DFT results

rutile osmium dioxide, under an applied pressure of 7.5 GPa by PBE (remark: without LO-TO splitting) -> top zone-centre optical mode 730 cm⁻¹ [observed: OsO2 (P42/mnm) at ambient pressure: highest zone-centre phonon = 726 cm⁻¹ (single crystal, polarized Raman)]